| Crystal | Symmetry | System | Method | Result | experimental value |
|---|---|---|---|---|---|
| trigonal magnesium antimonide (Mg3Sb2) | - | pressurized to 1 GPa | PET-OMAD-S (machine-learned potential) | lowest optical phonon at the zone centre (negative if imaginary) 76.86 cm⁻¹; mean linear thermal expansion coefficient at 300 K 15.85 10⁻⁶/K; thermal expansion coefficient across the c axis at 300 K 10.23 10⁻⁶/K; thermal expansion coefficient along the c axis at 300 K 27.08 10⁻⁶/K; mean Grüneisen parameter at 300 K 1.440; heat capacity at constant pressure at 300 K 120.45 J/(mol K) | Mg3Sb2 (P-3m1) at ambient pressure: linear thermal expansion coefficient 22.3 10⁻⁶/K (polycrystal, 300 to 773 K, dilatometry), heat capacity 124.6 J/(mol K) (298 K); Mg3Sb2 (trigonal, CaAl2Si2-type, P-3m1) at ambient pressure: linear thermal expansion coefficient 18.8 10⁻⁶/K (in the basal plane, 299 to 770 K, multi-temperature synchrotron powder XRD), linear thermal expansion coefficient 24.2 10⁻⁶/K (along c, 299 to 770 K, multi-temperature synchrotron powder XRD) |
| cubic lithium sulfide (Li2S) | - | - | GGA-PBEsol | lowest optical phonon at the zone centre (negative if imaginary) 335.0 cm⁻¹; mean linear thermal expansion coefficient at 300 K 22.17 10⁻⁶/K; mean Grüneisen parameter at 300 K 1.222; heat capacity at constant pressure at 300 K 63.96 J/(mol K); entropy at 298.15 K 59.25 J/(mol K) | standard entropy 60.7 J/(mol K) (cubic, 298 K) |
| CdI2-type palladium ditelluride (PdTe2) | - | pressurized to 0.5 GPa | GGA-PBEsol | lowest optical phonon at the zone centre (negative if imaginary) 81.69 cm⁻¹; mean linear thermal expansion coefficient at 300 K 12.10 10⁻⁶/K; mean Grüneisen parameter at 300 K 1.502; heat capacity at constant pressure at 300 K 74.73 J/(mol K); entropy at 298.15 K 124.26 J/(mol K) | PdTe2 (Cd(OH)2 (C6) type, P-3m1) at ambient pressure: linear thermal expansion coefficient 12 10⁻⁶/K (along a, 293 to 847 K, high-temperature X-ray diffraction); PdTe2 (P-3m1) at ambient pressure: heat capacity 76.74 J/(mol K) (300.74 K); PdTe2 (hexagonal, P-3m1) at ambient pressure: standard entropy 126.6 J/(mol K) (298 K) |
| rutile-type iridium oxide (IrO2) | - | pressurized to 3 GPa | PET-OMAD-S (machine-learned potential) | lowest optical phonon at the zone centre (negative if imaginary) 156.9 cm⁻¹; mean linear thermal expansion coefficient at 300 K 2.086 10⁻⁶/K; mean Grüneisen parameter at 300 K 0.675; heat capacity at constant pressure at 300 K 51.42 J/(mol K); entropy at 298.15 K 49.14 J/(mol K) | IrO2 (P42/mnm) at ambient pressure: linear thermal expansion coefficient 3.8 10⁻⁶/K (in the basal plane, 300 K), heat capacity 57.3 J/(mol K) (298 K); IrO2 (tetragonal, P42/mnm) at ambient pressure: standard entropy 51 J/(mol K) (298 K) |
| D022 Ga3Ta | - | - | PET-OMAD-S (machine-learned potential) | lowest optical phonon at the zone centre (negative if imaginary) 95.38 cm⁻¹; mean linear thermal expansion coefficient at 300 K 17.02 10⁻⁶/K; thermal expansion coefficient across the c axis at 300 K 16.66 10⁻⁶/K; thermal expansion coefficient along the c axis at 300 K 17.74 10⁻⁶/K; mean Grüneisen parameter at 300 K 2.629; heat capacity at constant pressure at 300 K 99.24 J/(mol K) | - |
| tetragonal Cd3Se4Sn | P4/mmm, #123 | - | GGA-PBEsol | lowest optical phonon at the zone centre (negative if imaginary) 33.23 cm⁻¹; mean linear thermal expansion coefficient at 300 K 19.80 10⁻⁶/K; thermal expansion coefficient across the c axis at 300 K 21.67 10⁻⁶/K; thermal expansion coefficient along the c axis at 300 K 16.05 10⁻⁶/K; mean Grüneisen parameter at 300 K 2.260; heat capacity at constant pressure at 300 K 204.16 J/(mol K) | - |
| rhombohedral AlAs2B | R3m, #160 | - | GGA-PBEsol | lowest optical phonon at the zone centre (negative if imaginary) 84.69 cm⁻¹; mean linear thermal expansion coefficient at 300 K 5.206 10⁻⁶/K; thermal expansion coefficient across the c axis at 300 K 6.219 10⁻⁶/K; thermal expansion coefficient along the c axis at 300 K 3.180 10⁻⁶/K; mean Grüneisen parameter at 300 K 0.746; heat capacity at constant pressure at 300 K 82.08 J/(mol K) | - |
| NbAs | I41md | at 2.5 GPa | GGA-PBEsol | lowest optical phonon at the zone centre (negative if imaginary) 152.5 cm⁻¹; mean linear thermal expansion coefficient at 300 K 5.784 10⁻⁶/K; mean Grüneisen parameter at 300 K 1.454; heat capacity at constant pressure at 300 K 45.72 J/(mol K); entropy at 298.15 K 52.70 J/(mol K) | NbAs (Weyl semimetal phase, I41md) at ambient pressure: heat capacity 46.08 J/(mol K) (single crystal, 300 K, thermal relaxation calorimetry) |
| hcp scandium (Sc) | P6_3/mmc, #194 | - | PET-OMAD-S (machine-learned potential) | lowest optical phonon at the zone centre (negative if imaginary) 135.3 cm⁻¹; mean linear thermal expansion coefficient at 300 K 8.463 10⁻⁶/K; mean Grüneisen parameter at 300 K 0.733; heat capacity at constant pressure at 300 K 23.98 J/(mol K); entropy at 298.15 K 34.72 J/(mol K) | linear thermal expansion coefficient 10.2 10⁻⁶/K (polycrystal, 295 K, CRC Handbook value), Grüneisen parameter 1.16 (hcp (α), 298 K), heat capacity 25.52 J/(mol K) (hexagonal), standard entropy 34.64 J/(mol K) (hexagonal, 298.15 K) |
| B19 IrMo | - | - | PET-OMAD-S (machine-learned potential) | lowest optical phonon at the zone centre (negative if imaginary) 112.7 cm⁻¹; mean linear thermal expansion coefficient at 300 K 6.255 10⁻⁶/K; mean Grüneisen parameter at 300 K 2.128; heat capacity at constant pressure at 300 K 47.76 J/(mol K); entropy at 298.15 K 64.34 J/(mol K) | - |
| Co2ZrSi2 | I4/mmm | - | GGA-PBEsol | lowest optical phonon at the zone centre (negative if imaginary) 174.2 cm⁻¹; mean linear thermal expansion coefficient at 300 K 7.389 10⁻⁶/K; mean Grüneisen parameter at 300 K 1.633; heat capacity at constant pressure at 300 K 108.70 J/(mol K); entropy at 298.15 K 113.55 J/(mol K) | - |
| shandite-type Ni3Pb2Se2 | R-3m | - | PET-OMAD-S (machine-learned potential) | lowest optical phonon at the zone centre (negative if imaginary) 45.53 cm⁻¹; mean linear thermal expansion coefficient at 300 K 25.11 10⁻⁶/K; thermal expansion coefficient across the c axis at 300 K 29.10 10⁻⁶/K; thermal expansion coefficient along the c axis at 300 K 17.13 10⁻⁶/K; mean Grüneisen parameter at 300 K 2.141; heat capacity at constant pressure at 300 K 176.33 J/(mol K) | - |
| rhombohedral PbSSeSn | R3m, #160 | - | PET-OMAD-S (machine-learned potential) | lowest optical phonon at the zone centre (negative if imaginary) 39.95 cm⁻¹; mean linear thermal expansion coefficient at 300 K 23.44 10⁻⁶/K; mean Grüneisen parameter at 300 K 2.366; heat capacity at constant pressure at 300 K 102.48 J/(mol K); entropy at 298.15 K 188.80 J/(mol K) | - |
| half-Heusler MgAuSn | F-43m | - | PET-OMAD-S (machine-learned potential) | lowest optical phonon at the zone centre (negative if imaginary) 132.2 cm⁻¹; mean linear thermal expansion coefficient at 300 K 17.45 10⁻⁶/K; mean Grüneisen parameter at 300 K 2.086; heat capacity at constant pressure at 300 K 74.10 J/(mol K); entropy at 298.15 K 117.03 J/(mol K) | - |
| AlB2-type zirconium diboride (ZrB2) | P6/mmm, #191 | - | GGA-PBEsol | lowest optical phonon at the zone centre (negative if imaginary) 461.6 cm⁻¹; mean linear thermal expansion coefficient at 300 K 4.673 10⁻⁶/K; thermal expansion coefficient across the c axis at 300 K 4.045 10⁻⁶/K; thermal expansion coefficient along the c axis at 300 K 5.931 10⁻⁶/K; mean Grüneisen parameter at 300 K 1.331; heat capacity at constant pressure at 300 K 48.21 J/(mol K) | linear thermal expansion coefficient 5.9 10⁻⁶/K (300 to 1300 K), linear thermal expansion coefficient 6.66 10⁻⁶/K (in the basal plane, 300 to 1073 K, push-rod dilatometry), linear thermal expansion coefficient 5.9 10⁻⁶/K (along c, 300 K, high-temperature X-ray powder diffraction), heat capacity 48.37 J/(mol K) (AlB2 type, 298 K) |
| Au2Bi | Fd-3m | at 4 GPa | PET-OMAD-S (machine-learned potential) | lowest optical phonon at the zone centre (negative if imaginary) 16.42 cm⁻¹; mean linear thermal expansion coefficient at 300 K 10.27 10⁻⁶/K; mean Grüneisen parameter at 300 K 2.164; heat capacity at constant pressure at 300 K 75.21 J/(mol K); entropy at 298.15 K 161.28 J/(mol K) | - |
| tetragonal Co2ScSi2 | I4/mmm, #139 | - | PET-OMAD-S (machine-learned potential) | lowest optical phonon at the zone centre (negative if imaginary) 196.7 cm⁻¹; mean linear thermal expansion coefficient at 300 K 8.419 10⁻⁶/K; mean Grüneisen parameter at 300 K 1.543; heat capacity at constant pressure at 300 K 106.95 J/(mol K); entropy at 298.15 K 109.25 J/(mol K) | - |
| delafossite CuGaO2 | R-3m | - | GGA-PBEsol | lowest optical phonon at the zone centre (negative if imaginary) 130.6 cm⁻¹; mean linear thermal expansion coefficient at 300 K 6.908 10⁻⁶/K; thermal expansion coefficient across the c axis at 300 K 9.290 10⁻⁶/K; mean Grüneisen parameter at 300 K 1.107; heat capacity at constant pressure at 300 K 78.20 J/(mol K); entropy at 298.15 K 83.20 J/(mol K) | standard entropy 83.3 J/(mol K) (298 K) |
| AuGa2 | Fm-3m | - | GGA-PBEsol | lowest optical phonon at the zone centre (negative if imaginary) 143.9 cm⁻¹; mean linear thermal expansion coefficient at 300 K 15.46 10⁻⁶/K; mean Grüneisen parameter at 300 K 1.875; heat capacity at constant pressure at 300 K 75.03 J/(mol K); entropy at 298.15 K 125.91 J/(mol K) | - |
| fluorite cadmium fluoride (CdF2) | - | pressurized to 10 GPa | GGA-PBEsol | lowest optical phonon at the zone centre (negative if imaginary) 274.5 cm⁻¹; mean linear thermal expansion coefficient at 300 K 10.71 10⁻⁶/K; mean Grüneisen parameter at 300 K 1.701; heat capacity at constant pressure at 300 K 66.03 J/(mol K); entropy at 298.15 K 73.98 J/(mol K) | CdF2 (Fm-3m) at ambient pressure: Grüneisen parameter 2.45, heat capacity 66.9 J/(mol K) (298.15 K), standard entropy 77.4 J/(mol K) (single crystal, 298 K); CdF2 (fluorite, Fm-3m) at ambient pressure: linear thermal expansion coefficient 22 10⁻⁶/K (single crystal, 295 K) |
| antifluorite lithium selenide (Li2Se) | Fm-3m, #225 | - | GGA-PBEsol | lowest optical phonon at the zone centre (negative if imaginary) 288.1 cm⁻¹; mean linear thermal expansion coefficient at 300 K 23.31 10⁻⁶/K; mean Grüneisen parameter at 300 K 1.207; heat capacity at constant pressure at 300 K 66.75 J/(mol K); entropy at 298.15 K 75.00 J/(mol K) | heat capacity 71.47 J/(mol K) (298.15 K), standard entropy 71.2 J/(mol K) (298 K) |
| tetragonal osmium dioxide (OsO2) | P4_2/mnm, #136 | pressurized to 2.5 GPa | GGA-PBEsol | lowest optical phonon at the zone centre (negative if imaginary) 153.4 cm⁻¹; mean linear thermal expansion coefficient at 300 K 1.978 10⁻⁶/K; mean Grüneisen parameter at 300 K 0.661; heat capacity at constant pressure at 300 K 54.21 J/(mol K); entropy at 298.15 K 51.84 J/(mol K) | OsO2 (P42/mnm) at ambient pressure: heat capacity 13.646 cal/(mol K) (298 K), standard entropy 12.4 cal/(mol K) (298 K); OsO2 (rutile, P42/mnm) at ambient pressure: linear thermal expansion coefficient 0 10⁻⁶/K (along c, 298 K) |
| rhombohedral Al3Cu | R-3m, #166 | - | GGA-PBEsol | lowest optical phonon at the zone centre (negative if imaginary) 118.5 cm⁻¹; mean linear thermal expansion coefficient at 300 K 18.83 10⁻⁶/K; mean Grüneisen parameter at 300 K 2.098; heat capacity at constant pressure at 300 K 95.48 J/(mol K); entropy at 298.15 K 114.72 J/(mol K) | - |
| KTlO2 | R-3m | - | PET-OMAD-S (machine-learned potential) | lowest optical phonon at the zone centre (negative if imaginary) 101.2 cm⁻¹; mean linear thermal expansion coefficient at 300 K 17.54 10⁻⁶/K; thermal expansion coefficient across the c axis at 300 K 12.93 10⁻⁶/K; thermal expansion coefficient along the c axis at 300 K 26.76 10⁻⁶/K; mean Grüneisen parameter at 300 K 1.705; heat capacity at constant pressure at 300 K 91.64 J/(mol K) | - |